Experimental results

| compound | cell volume [Å³], experimental |
|---|---|
| Cu3Se2Cl2O6 (C2/m, 26 atoms per cell, 292 K, diffraction) | 395 |
| UO2 (fluorite, Fm-3m, Z = 4, powder) | 164 |
| MnSiFe2 (Fm-3m, Z = 4, experiment) | 182 |